DFT results

Sr-Ag-Bi compound Sr₅Ag₂Bi₅ (space group #12) by r2SCAN+rVV10 -> plasma frequency 2.08 eV, square root of the mean-square Fermi velocity 3.94 ×10⁵ m/s, product of electrical resistivity ρ and carrier mean free path λ 49.0 ×10⁻¹⁶ Ω m², smallest principal plasma frequency 1.06 eV, largest intraband plasma frequency 3.16 eV, resistivity × MFP along the best axis 21.8 ×10⁻¹⁶ Ω m²
cubic AsGa, vacancy–Si complex (V_As–Si_As) by DFT (r2SCAN) -> ε(2+/0) − Ev 0.05 eV, ε(0/2-) − Ev 0.82 eV
sodium lutetium oxide (NaLuO₂) (space group #166) by DFT (r2SCAN) -> theoretical density 7.28 g cm⁻³, energy relative to the most stable decomposition products -141 meV atom⁻¹, crystal binding energy relative to isolated atoms 5.81 eV per atom
AuI₄KO₁₂ (space group #1) by DFT (r2SCAN) -> Pugh ratio (K/G) 1.34, longitudinal sound velocity vL 2.78 km/s, shear sound velocity 1.70 km/s, average speed of sound 1.88 km/s, Debye temperature θD 219 K, minimum lattice contribution to the thermal conductivity 0.53 W/(m K)
calcium indium titanium oxide (CaIn₂TiO₆) (space group #146) by DFT (r2SCAN) -> root-mean-square displacement of Ca along one axis at 298 K 0.079 Å, root-mean-square displacement of In along one axis at 298 K 0.069 Å, root-mean-square displacement of Ti along one axis at 298 K 0.068 Å, root-mean-square displacement of O along one axis at 298 K 0.080 Å
C₈H₂₄N₄P₄ (space group #88) by r2SCAN+rVV10 -> ⟨q_Bader⟩(C) -0.72 e, ⟨q_Bader⟩(H) 0.04 e, ⟨q_Bader⟩(P) 3.37 e, ⟨q_Bader⟩(N) -2.20 e
barium arsenide (Ba₃As₂) (space group #164) by DFT-PBEsol -> minimum optical phonon frequency ω_min at the Γ point (imaginary modes negative) 66.55 cm^-1
barium magnesium platinum oxide (Ba₃MgPtO₆) (space group #167) by r2SCAN with spin–orbit coupling -> r²SCAN bandgap including SOC 2.98 eV
S₂Se₄Sn₂Zr (space group #164) by r2SCAN+rVV10 -> volume per atom 25.2 Å³/atom
lead selenide (PbSe₂) (space group #140), +1.5% biaxial strain parallel to (001) by DFT-PBEsol -> E(ε) − E(0) 3.222 meV atom⁻¹, average of the two in-plane principal stresses (tension taken as positive) 1.302 GPa
Li-Sc-Ag-In compound LiScAgIn (space group #216) by DFT (r2SCAN) -> CIELAB lightness 74, a* coordinate in CIELAB color space 2, b* 6, chroma C* 7
PSc₃Se₂ (space group #15) by MACE-MPA-0 (machine-learned potential) (remark: without LO-TO splitting) -> ω_max(Γ) 324 cm^-1
AgCaClSe (space group #166), +1.5% biaxial strain parallel to (0001) by rVV10 -> minimum optical phonon frequency ω_min at the Γ point (imaginary modes negative) 48.74 cm^-1
In₂Sb₂Se₃Te₃ (space group #10), constrained to the Bi₂Sb₂Se₃Te₃ lattice by r2SCAN+D3(BJ) -> average distance from each atom to its closest neighbor 2.859 Å, average distance from the In site to its 6 nearest neighbors 2.989 Å
Y-Rh-Ga compound YRh₄Ga₆ (space group #187) by DFT (r2SCAN) -> width of the energy range where the principal components of Re ε differ in sign 0.00 eV, absorptive part ε2 of the interband dielectric function averaged from 800 to 2500 nm 50
calcium iridium phosphide (CaIrP) (space group #198) by DFT (r2SCAN) -> average Bader volume per Ca atom 13.7 Å3, average Bader volume per Ir atom 26.3 Å3, average Bader volume per P atom 19.0 Å3
Ca-Au-In compound Ca₃Au₄In₂ (space group #12) by DFT (r2SCAN) -> plasma frequency 4.21 eV, square root of the mean-square Fermi velocity 5.55 ×10⁵ m/s, product of electrical resistivity ρ and carrier mean free path λ 17.3 ×10⁻¹⁶ Ω m², smallest principal plasma frequency 3.00 eV, largest intraband plasma frequency 5.27 eV, resistivity × MFP along the best axis 11.2 ×10⁻¹⁶ Ω m²
Cd₂ClP₃ (space group #15), valence-band holes by r2SCAN with spin–orbit coupling -> thermoelectric power at room temperature and a carrier density of 1e+18 cm⁻³ 478 uV/K, thermoelectric power at room temperature and a carrier density of 1e+19 cm⁻³ 284 uV/K, thermoelectric power at room temperature and a carrier density of 1e+20 cm⁻³ 119 uV/K, thermoelectric power at room temperature and a carrier density of 1e+21 cm⁻³ 48 uV/K
Mn-V-Ga compound Mn₂VGa (space group #225) by DFT (r2SCAN) -> volume per atom 13.9 Å³/atom; vs measured: volume = 14.15 Å³/atom (diffraction)
BrGeLaZn (space group #166) by r2SCAN with spin–orbit coupling -> VB spin splitting 0.00 meV, α (VB spin splitting) 0.00 eV Å, spin-splitting energy ΔE (CB) 0.00 meV, conduction band spin splitting parameter αc 0.00 eV Å
kyawthuite (BiSbO4) (space group C2/c), electrons by HSE06 with spin–orbit coupling -> thermoelectric power at 900 K and a carrier density of 1e+18 cm⁻³ -643 uV/K, thermoelectric power at 900 K and a carrier density of 1e+19 cm⁻³ -445 uV/K, thermoelectric power at 900 K and a carrier density of 1e+20 cm⁻³ -250 uV/K, thermoelectric power at 900 K and a carrier density of 1e+21 cm⁻³ -84 uV/K
CsK2PdF6 (space group P21/c) by DFT (r2SCAN) -> computed minimum vertical gap between the valence and conduction bands 1.04 eV
Al₂CuGaIr₂Ti₃ (space group #38) by hybrid DFT (HSE06) -> ΔEf -0.79 eV per atom
barium ruthenium nitride (Ba₂RuN₂) (space group #139) by DFT (r2SCAN) -> volume per atom 22.7 Å³/atom
tantalum tungsten molybdenum arsenide (TaW₂MoAs₄) (space group #38), constrained to the TaW₂MoP₄ lattice by DFT (r2SCAN) -> average distance from each atom to its closest neighbor 2.468 Å, average distance from the As site to its 6 nearest neighbors 2.474 Å
B₆Ba₂MnO₁₂ (space group #148) by r2SCAN+U -> average Bader volume per Ba atom 23.8 Å3, average Bader volume per Mn atom 10.2 Å3, average Bader volume per B atom 1.6 Å3, average Bader volume per O atom 15.0 Å3
Co-Pt compound Co₃Pt (space group #139) by DFT (r2SCAN) -> number of 3d electrons per cobalt atom in filled states 7.7, centroid of the occupied Co 3d PDOS (EF = 0) -2.87 eV, number of 5d electrons per platinum atom in filled states 9.1, centroid of the occupied Pt 5d PDOS (EF = 0) -4.14 eV
Cs3Tm2YS6 (space group C2/m) by r2SCAN+rVV10 (remark: 4f levels left out) -> ΔE_hull 3 meV atom⁻¹, theoretical density 5.03 g cm⁻³
nickel vanadium selenide (NiV₂Se₆) (space group #12), constrained to the NiNb₂Se₆ lattice by hybrid DFT (HSE06) -> density of states within about 0.2 eV of the Fermi energy 0.156 states/eV per atom
C₂LiO₆V (space group #148) by hybrid DFT (HSE06) -> volume per atom 9.3 Å³/atom
indium gallium zinc oxide (InGaZnO₄) (space group #10), vacancy–W complex (V_Zn–W_In), chemically ordered alloy by DFT (r2SCAN) -> ε(2+/+) − Ev -0.23 eV, ε(+/0) − Ev 1.97 eV
Co-Rh compound CoRh (space group #51) by r2SCAN with spin–orbit coupling -> orbital moment of Co for a-axis magnetisation 0.093 Bohr magnetons